DFT results

| Crystal | Symmetry | System | Theory | Remark | Result | observed |
|---|---|---|---|---|---|---|
| Sr2LaPt4Sn3 | P-4m2 | - | r2SCAN | - | permittivity at 633 nm (ε1) -4.5; permittivity at 633 nm (ε2) 14 | - |
| Mg₃Pd₆Pt | P2₁/m, no. 11 | - | r2SCAN | - | calculated band gap 0.00 eV | - |
| Sr3LaP3 | P213 | holes | r2SCAN + spin-orbit coupling | - | Seebeck coefficient at 300 K (doping 1e+18 per cm³) 464 μV/K; Seebeck coefficient at 300 K (doping 1e+19 per cm³) 272 μV/K; Seebeck coefficient at 300 K (doping 1e+20 per cm³) 119 μV/K; Seebeck coefficient at 300 K (doping 1e+21 per cm³) 26 μV/K | - |
| Ni₆SnTa | P4/mmm, no. 123 | - | r2SCAN | - | interband ε2 (0.5 eV) 19; interband ε2 (0.75 eV) 42; interband ε2 (1 eV) 70; interband ε2 (1.25 eV) 51; interband ε2 (1.5 eV) 52; interband ε2 (2 eV) 27 | - |
| ThBi | R-3m | -1% uniaxial strain along [0001] | PBEsol | - | lowest optical phonon at the zone centre (negative if imaginary) 52.75 cm⁻¹ | - |
| Al₄FePd₃ | Im3̄m, no. 229 | double counting: fixed, bands: r2scan, kelvin: 600 | r2SCAN+DMFT at 600 K with a fixed double counting, paramagnetic | - | paramagnet's gap by DMFT 0.0 eV; paramagnet's largest lasting local moment along one axis by DMFT 0.90 μB | - |
| Ag2ZrTe3 | C2/m | electrons | r2SCAN + spin-orbit coupling | The undoped crystal's own electrons and holes change the coefficient by 10 μV/K or more up to 10¹⁹ per cm³ at 600 K and up to 10²⁰ at 900 K, and the second set's often at heavier doping and lower temperature too. Those values, of which some even have their sign reversed, hang on the gap, and on giving electrons and holes the same relaxation time. r2SCAN usually makes a gap too narrow | Seebeck coefficient at 300 K (doping 1e+18 per cm³) -596 μV/K; Seebeck coefficient at 300 K (doping 1e+19 per cm³) -397 μV/K; Seebeck coefficient at 300 K (doping 1e+20 per cm³) -197 μV/K; Seebeck coefficient at 300 K (doping 1e+21 per cm³) -18 μV/K | - |
| Dy₃Na₃PaS₈ | R3̄m, no. 166 | - | r2SCAN | - | formation energy -2.08 eV per atom | - |
| F₄Sn | C2/c, no. 15 | at 1 GPa | rVV10 | - | volume 11.7 Å³ per atom | F4Sn (I4/mmm) at ambient pressure: volume = 13.01 Å³/atom (diffraction) |
| I4/mcm W5Si3(100) on Pcca BiGaO3(100) | - | - | r2SCAN+rVV10 | this method failed a lab check: work of separation | work of separation 1.90 J/m² | - |
| CuFeO₅Sc₂ | P6̄m2, no. 187 | - | r2SCAN+U | - | lead of parallel spins over the best other order -234.7 meV per magnetic atom | - |
| stannite Cu₂MnS₄Sn | - | +1% biaxial strain in the (110) plane | PBEsol | - | lowest optical phonon at the zone centre (negative if imaginary) 72.61 cm⁻¹ | - |
| AgS₃Sn₂Te | R3̄m, no. 166 | - | r2SCAN+rVV10 | has imaginary modes; without LO-TO splitting | highest zone-center phonon frequency 318 cm⁻¹ | - |
| CuAl2-type AgIn₂ | - | - | r2SCAN | - | shear modulus 15.3 GPa; Young's modulus 42.4 GPa; Poisson ratio 0.38; density 8.33 g/cm³; hydrostatic bulk modulus 60.7 GPa; universal anisotropy index 0.29 | - |
| Hf2ON2 | P1 | interstitial N | r2SCAN with HSE06 band edges | further charges may be stable | transition level above valence band (+3/+1) 1.05 eV; transition level below conduction band (+3/+1) 2.12 eV; transition level above valence band (+1/0) 1.53 eV; transition level below conduction band (+1/0) 1.64 eV; transition level above valence band (0/-1) 1.55 eV; transition level below conduction band (0/-1) 1.62 eV | - |
| SnGe5Se5Te | P2/m | - | TPSS | doubtful: it includes the strain energy of another functional's geometry | formation energy -0.26 eV per atom | - |
| F₄PuTl | P4/mmm, no. 123 | - | r2SCAN | - | calculated least direct gap 0.83 eV | - |
| KGaSnSi4P2 | P3m1 | (10-11) surface | r2SCAN+rVV10 | - | surface energy 0.89 J/m² | - |
| HfMoSi₄W₂ | Pm, no. 6 | - | PBEsol | - | calculated band gap 0.00 eV | - |
| BIr₂Rh₄Sc₂ | I4/mmm, no. 139 | - | r2SCAN | - | unscreened plasma energy of free electrons 5.33 eV; least unscreened plasma energy over polarisations 5.21 eV; lowest plasmon 20.85 eV; sunlight absorbed by an opaque piece 40 %; daylight through a 10 nm film 23 %; width of hyperbolic range 0.00 eV | - |
| GaInPSb | Pmm2, no. 25 | -1.5% uniaxial strain along [100] | PBEsol | - | volume 26.6 Å³ per atom | - |
| B₄Co₂Rh₂Y | P4₂mc, no. 105 | - | r2SCAN | - | electrons per atom (filled shells, Y 4d) 2.0; band centre from the Fermi level (filled shells, Y 4d) -3.56 eV; electrons per atom (filled shells, Co 3d) 7.8; band centre from the Fermi level (filled shells, Co 3d) -2.38 eV; electrons per atom (filled shells, Rh 4d) 8.1; band centre from the Fermi level (filled shells, Rh 4d) -3.93 eV | - |
| Cu4HgF12 | Immm | - | r2SCAN | - | electrons per atom (filled shells, Cu 3d) 8.9; band centre from the Fermi level (filled shells, Cu 3d) -3.51 eV; electrons per atom (filled shells, Hg 5d) 9.9; band centre from the Fermi level (filled shells, Hg 5d) -5.13 eV; electrons per atom (filled shells, F 2p) 5.7; band centre from the Fermi level (filled shells, F 2p) -3.95 eV | - |
| O₆Sn₅ | P2₁/c, no. 14 | at 600 K | r2SCAN+rVV10 | - | cubic forces at classical thermal displacements percent of harmonic 23; four phonon percent of heat carrying phonons scattering 15; tunnelling percent of conductivity 13 | - |
| NO₆TeY | Cmce, no. 64 | - | r2SCAN+rVV10 | - | field gradient Vzz (Y) 10.1 ×10²¹ V/m²; field gradient's asymmetry (Y) 0.37; field gradient Vzz (N) 1.06 ×10²¹ V/m²; field gradient's asymmetry (N) 0.21; quadrupole coupling size (N) 0.526 MHz; highest NQR line (N) 0.423 MHz | - |
| 2H-S₂W | P6₃/mmc, no. 194 | As in an interstitial position (Asᵢ) | r2SCAN+rVV10 with HSE06 band edges | - | relaxation energy (hole capture at charge 0) 0.04 eV; emission width at 300 K (hole capture at charge 0) 0.11 eV | - |
| ClF₂KMn | P4/mmm, no. 123 | - | r2SCAN+U shifted to the HSE06 gap | - | onset of direct absorption at 1 per μm 6.24 eV; calculated onset above band gap 0.87 eV; onset of direct absorption at 10 per μm 6.76 eV; direct absorption at 589 nm 0.00 per μm; efficiency of an ideal solar cell 0.5 μm thick by direct absorption 0.0 % | - |
| Ag₃PSe₄ | Pmn2₁, no. 31 | N incorporated on the Se sublattice (NSe), site 2a at 0 0.81 0.07 | r2SCAN with HSE06 band edges | further charges may be stable | unpaired electrons (charge 0) 1; unpaired electrons (charge -1) 0.00 | - |
| AuMgY | P6̄2m, no. 189 | - | r2SCAN | - | unscreened plasma energy of free electrons 3.90 eV; least unscreened plasma energy over polarisations 3.19 eV; lowest plasmon 11.75 eV; plasmonic quality −ε1/ε2 at 633 nm 0.44; sunlight absorbed by an opaque piece 36 %; daylight through a 10 nm film 26 % | - |
| Ag₂HgS₂SnTe₂ | C2, no. 5 | mobile holes (h⁺) | HSE06 + spin-orbit coupling | - | Seebeck coefficient at 900 K (doping 1e+18 per cm³) 26 μV/K; Seebeck coefficient at 900 K (doping 1e+19 per cm³) 453 μV/K; Seebeck coefficient at 900 K (doping 1e+20 per cm³) 290 μV/K; Seebeck coefficient at 900 K (doping 1e+21 per cm³) 137 μV/K | - |
| BaSm2FeS5 | I4/mcm | - | r2SCAN | 4f levels left out | energy above hull 30 meV/atom; density 5.30 g/cm³; net moment without 4f moments 0.00 μB per formula unit | - |
| MgO₆RhSr₂ | I4/m, no. 87 | (001) slab, outermost layer Sr₂O₂, subsurface MgRhO₄, from the bulk band edges | HSE06 | - | surface ionization energy 5.31 eV | - |